Calculated properties

According to r²SCAN+rVV10, AgHI (C2/m, no. 12) has an electrons per atom (filled shells, Ag 4d) of 9.9, a band centre from the valence band top (filled shells, Ag 4d) of -3.14 eV, an electrons per atom (filled shells, H 1s) of 1.0, a band centre from the valence band top (filled shells, H 1s) of -5.06 eV, an electrons per atom (filled shells, I 5p) of 5.4 and a band centre from the valence band top (filled shells, I 5p) of -2.10 eV.

At the r²SCAN with spin–orbit coupling level, SrCuP (P6₃/mmc, no. 194) (remark: The undoped crystal's own electrons and holes change the coefficient by 10 μV/K or more up to 10²⁰ per cm³ at 300 K, up to 10²⁰ at 600 K and up to 10²⁰ at 900 K, and the second set's often at heavier doping and lower temperature too. Those values hang on the overlap, and on giving electrons and holes the same relaxation time. r2SCAN can close a real gap. HSE06 gives these bands a gap of 0.35 eV) shows a undoped Seebeck coefficient (300 K) of 3 μV/K, a undoped Seebeck coefficient (600 K) of 13 μV/K and a undoped Seebeck coefficient (900 K) of 17 μV/K.

At the HSE06 level, zirconium carbide (P6/mmm, no. 191) (cell parameters taken from ZrO) shows a density of states within about 0.2 eV of the Fermi level of 0.560 states/eV per atom.

According to PBEsol, a (011̄2)-oriented Ac₃O₄ surface (P3̄m1, no. 164) has a work function of 2.18 eV.

At the r²SCAN with HSE06 band edges level, NbSi2 on BAs(001) (remark: this method failed a lab check: a barrier's change between two contacts on one III–V crystal; this method failed a lab check: a barrier's change between two nitrides or other such compounds on Si or Ge) shows an electron barrier of 1.40 eV and a hole barrier of 0.356 eV.

According to r²SCAN, against HSE06's band edges, Pd on Cu's site in Ag2CuPO4 (P1) has a defect's acceptor level, above the valence-band top of 1.04 eV and a defect's deepest level, from the nearer band edge of 0.58 eV.

According to PBE0, substitutional Y on the Ca site (YCa) in alpha-calcium fluoride (remark: the host may rearrange around Y_Ca(-1)) has a transition level above valence band (+1/-1) of 9.20 eV.

According to r2SCAN, substitutional Bi on the Si site (BiSi) in amorphous O₀.₄₅₄₅Si₀.₃₆₃₆N₀.₁₈₁₈ (site-averaged, E_F at the VBM, relative to rhombohedral Bi and Si) (remark: the same calculation in HSE06 failed its lab check in oxides; a learned potential made the glass) has a formation energy (charge +1) of 6.17 eV, a formation energy (charge 0) of 6.39 eV, a formation energy (charge -1) of 7.34 eV and a formation energy (charge -2) of 11.59 eV.

According to HSE06, CuHgSCl (Pbam, no. 55) has a calculated least direct gap of 1.82 eV, a calculated band gap with spin-orbit coupling of 1.79 eV and a calculated least direct gap with spin-orbit coupling of 1.83 eV. When CuHgSCl (orthorhombic) is measured, the band gap is 1.52 eV (298 K).

According to r2SCAN, Y₂IrSe (R3̄m, no. 166) has a mean Bader basin volume (Y) of 15.4 Å³, a mean Bader basin volume (Ir) of 32.9 Å³ and a mean Bader basin volume (Se) of 32.6 Å³.

At the HSE06 level, the inner-shell 1s electrons of F atoms in BaTiOF₄ (Pbcm, no. 57) shows a binding energy from the valence band top of 680.01 eV.

At the r2SCAN level, rocksalt rubidium iodide (Fm3̄m, no. 225) shows a longitudinal speed of sound in a polycrystal of 2.301 km/s, a transverse speed of sound in a polycrystal of 1.260 km/s and an elastic Debye temperature of 113.0 K. Experiment gives it a longitudinal speed of sound of 2.24 km/s (298 K), a transverse speed of sound of 1.2 km/s (at 298 K) and a Debye temperature of 115 K (NaCl type).

At the r2SCAN level, Pt₂HfO₆ (P3̄1m, no. 162) shows a bulk modulus of 230 GPa.

At the r2SCAN level, Au3GeBi2 (Imm2) shows a quadrupole coupling size (Bi) of 140 MHz and a highest NQR line (Bi) of 23.3 MHz.

According to r²SCAN+rVV10, cubic ZrRu(110) with a tetragonal Sn(100) overlayer has a work of separation of 2.48 J/m², a shortest distance across of 2.61 Å and a contact potential of -0.153 eV.

According to r²SCAN+rVV10, C₁₂H₂₄Br₈Fe₃N₂₄ (P3̄, no. 147) has a magnetic moment of 0.00 μB per atom.

At the r²SCAN with HSE06 band edges level, an interstitial H atom (Hᵢ) in c-boron arsenide shows a transition level above valence band (+1/0) of 0.63 eV, a transition level below conduction band (+1/0) of 1.21 eV, a transition level above valence band (0/-1) of 1.08 eV and a transition level below conduction band (0/-1) of 0.75 eV.

At the r²SCAN+rVV10 level, a (114)-oriented LaZnPO surface (P4/nmm, no. 129) shows a surface energy of 1.11 J/m².

At the r2SCAN level, PrPd₂Ga (Pnma, no. 62) shows a ratio of the second-greatest to the greatest of the three principal plasma energies of 0.80, a share of sunlight that a flat surface absorbs of 43 %, a transmittance of daylight through a film 10 nm thick of 25 %, a plasmonic quality −ε1/ε2 at 633 nm of 0.07, a reflectance at 633 nm of 53 % and a contrast of the reflectance between polarisations at 633 nm of 23 points.

At the MACE-MPA-0 (machine-learned potential) level, K₂RuI₆ (Fm3̄m, no. 225) shows a bulk modulus of 9 GPa.

At the HSE06 level, Rb2Cd2Te2S (C2/m) shows a calculated band gap of 2.44 eV.

At the r²SCAN+rVV10 level, tetragonal Ba₃SiO₅(110) with a cubic Pd₃Sn(111) overlayer shows a shortest distance across of 2.13 Å and an interface dipole of 2.35 eV.

At the r2SCAN level, a neutral Nb vacancy defect (VNb) in a sheet of MnNb₂S₆ (supercell size: 27 atoms) (remark: not the ground state) shows a density of states within about 0.4 eV of the Fermi level of 0.197 states/eV per atom, a spin polarisation near the Fermi level of 12.74 %, a net spin moment of the cell of 8.367 μB and a largest spin moment on one atom of 3.143 μB.

According to r²SCAN+U, Ba₂CrO₃Cl (P4/nmm, no. 129) has a mean spins with what they induce (Cr) of 3 μB.